Calculated properties

When melt-quenched amorphous AlPGeOx (Al:P:Ge = 75:18:7) is calculated with r2SCAN with HSE06's shift (remark: a learned potential made the glass), the calculated Tauc optical gap is 5.416 eV and the n(633 nm) is 1.638. We ran r²SCAN on Li3(NH2)2I (No. 36) and found that its calculated bandgap is 4.27 eV. When a random alloy of V0.238Ti0.762Te2 (P-3m1) is calculated with r2SCAN+rVV10, the mean absolute spin magnetic moment within Ti atomic spheres is 0.08 μB and the mean absolute spin magnetic moment within V atomic spheres is 1.81 μB. When NiCoS4 (No. 10) is calculated with r2SCAN+rVV10, the C46 is -5.9 GPa. When Ba3Mg2In (No. 65) is calculated with r²SCAN, the ω_p is 3.18 eV, the square root of the mean-square Fermi velocity is 4.59 ×10⁵ m/s, the ρλ is 23.6 ×10⁻¹⁶ Ω m², the lowest Drude plasma frequency is 2.91 eV, the largest principal plasma frequency is 3.56 eV and the product of bulk resistivity and mean free path (ρ_0λ) along the optimal axis is 19.6 ×10⁻¹⁶ Ω m². We ran r2SCAN+rVV10 on amorphous Zr50Bi39Nb11 oxide (remark: a learned potential made the glass) and found that its Cahill–Pohl κ_min at 300 K is 0.76 W m-1 K-1, its Cahill–Pohl κ_min(T → ∞) is 0.81 W m-1 K-1, its longitudinal sound velocity v_l is 4.21 km s⁻¹ and its transverse sound velocity is 2.22 km s⁻¹. When electron transport in RbDyS2 (No. 166) is calculated with r2SCAN + SOC, the maximum power factor divided by relaxation time at 300 K is 12 ×10¹⁰ W/(m K² s), the maximum power factor divided by relaxation time at 600 K is 33 ×10¹⁰ W/(m K² s) and the maximum power factor divided by relaxation time at 900 K is 60 ×10¹⁰ W/(m K² s). We ran r2SCAN+rVV10 on ordered Sn0.5Ge0.5As0.5P0.5 (No. 156) and found that its V_zz at the Sn nucleus is -0.60 ×10²¹ V/m², its asymmetry parameter of the electric field gradient at Sn is 0.00, its V_zz at the Ge nucleus is -4.33 ×10²¹ V/m², its asymmetry parameter of the electric field gradient at Ge is 0.00, its magnitude of the Ge quadrupole coupling constant is 20.5 MHz and its highest nuclear quadrupole resonance frequency of germanium is 3.42 MHz. When Mg2PaNpO8 (Cmmm) is calculated with r²SCAN, the a-axis hole effective mass is 0.52 m_0 and the hole effective mass along the c axis is 6.8 m_0. When BaAs2O6 (C2/c) is calculated with r²SCAN, the V_zz at the Ba nucleus is 9.62 ×10²¹ V/m², the asymmetry parameter of the electric field gradient at Ba is 0.34, the magnitude of the Ba quadrupole coupling constant is 54.9 MHz and the highest nuclear quadrupole resonance frequency of barium is 28.0 MHz. When Cd on Te's site in Mg2CdTe3 (Cc) (site 4a at 0.37 0.09 0.12) is calculated with r2SCAN+rVV10 with HSE06 band edges, the ZPL (e⁻ capture at q = +1) is 1.46 eV, the reorganisation energy λ for electron capture by a centre of charge +1 is 0.97 eV, the avg. phonon energy (e⁻ capture at q = +1) is 11 meV, the lower bound to the Huang-Rhys S factor for electron capture at a centre in charge state +1 is 92.2 and the classical energy barrier to non-radiative electron capture by the defect in charge state +1 is 0.06 eV. We ran r²SCAN on Sr3Al2P4 (No. 15) and found that its modulus of rigidity is 33 GPa and its modulus of elasticity in tension is 83 GPa. When electron transport in Sb8Te9 (No. 166) is calculated with r2SCAN + SOC (remark: The undoped crystal's own electrons and holes change the coefficient by 10 μV/K or more up to 10¹⁹ per cm³ at 300 K, up to 10²⁰ at 600 K and up to 10²⁰ at 900 K, and the second set's often at heavier doping and lower temperature too. Those values, of which some even have their sign reversed, hang on the overlap, and on giving electrons and holes the same relaxation time. r2SCAN can close a real gap. HSE06 gives these bands no gap), the S at carrier concentration 1e+18 cm⁻³ and T = 300 K is 60 μV K⁻¹, the S at carrier concentration 1e+19 cm⁻³ and T = 300 K is 30 μV K⁻¹, the S at carrier concentration 1e+20 cm⁻³ and T = 300 K is -32 μV K⁻¹ and the S at carrier concentration 1e+21 cm⁻³ and T = 300 K is -42 μV K⁻¹. When MoPt9Cu2 (P4/mmm) is calculated with r²SCAN, the Fermi-level density of states g(E_F) in the presence of SOC is 0.97 per eV per atom. We ran r²SCAN on the 119Sn Mössbauer effect in Li2SnF6 (No. 162) and found that its δ_IS (Sn, rel. to CaSnO3 or SnO2) is -0.34 mm/s, its Sn quadrupole splitting is 0.11 mm/s, its V_zz at the Sn nucleus is -1.32 ×10²¹ V/m² and its asymmetry parameter of the electric field gradient at Sn is 0.00. We ran HSE06 on Sr2ZnSbO6 (No. 14) and found that its magnitude of the largest O magnetic moment within atomic spheres is 0.20 μB. When TaMo3 (Fm-3m) is calculated with r²SCAN, the modulus of rigidity is 108 GPa and the modulus of elasticity in tension is 285 GPa. When RhPd5In6 (No. 65) is calculated with r²SCAN, the interband part of Im ε(ω) at a photon energy of 3 eV is 9.0 and the interband part of Im ε(ω) at a photon energy of 5 eV is 7.2. We ran r2SCAN + SOC on TiV2O4 (No. 227) and found that its μ_orb of V (spins ∥ a) is -0.025 μB and its V orbital magnetic moment (spin quantization axis along b) is -0.026 μB. We ran HSE06 + SOC on holes in fluorite CdF2 (Fm-3m) and found that its S at carrier concentration 1e+18 cm⁻³ and T = 300 K is 797 μV K⁻¹, its S at carrier concentration 1e+19 cm⁻³ and T = 300 K is 598 μV K⁻¹, its S at carrier concentration 1e+20 cm⁻³ and T = 300 K is 401 μV K⁻¹ and its S at carrier concentration 1e+21 cm⁻³ and T = 300 K is 210 μV K⁻¹. We ran EAM (force field) on C15 ZrCo2 (Fd-3m) (+0.5% biaxial strain in the (001) plane) and found that its volume is 13.9 Å3/atom. Measurements on unstrained ZrCo2 (Fd-3m) find a volume of 13.89 Å³/atom (diffraction). When melt-quenched amorphous Ge–Te–S (32 at.% Ge, 30 at.% Te and 38 at.% S) is calculated with r2SCAN+rVV10 (remark: a learned potential made the glass), the average Born effective charge of Ge is 2.40 e, the average Born effective charge of S is -1.74 e and the average Born effective charge of Te is -0.41 e. When Co3Ge (No. 221) is calculated with r²SCAN, the V_zz at the Co nucleus is 2.11 ×10²¹ V/m², the asymmetry parameter of the electric field gradient at Co is 0.00, the magnitude of the Co quadrupole coupling constant is 21.4 MHz, the highest nuclear quadrupole resonance frequency of cobalt is 4.59 MHz and the V_zz at the Ge nucleus is 0.00 ×10²¹ V/m². When Sn on In's site in In2Te2Se (Cc) (site 4a at 0.05 0.26 0.51) is calculated with HSE06, the (+/0) CTL above the VBM is 1.28 eV, the (+/0) CTL below the CBM is 0.41 eV, the (0/-) CTL above the VBM is 1.35 eV and the (0/-) CTL below the CBM is 0.33 eV.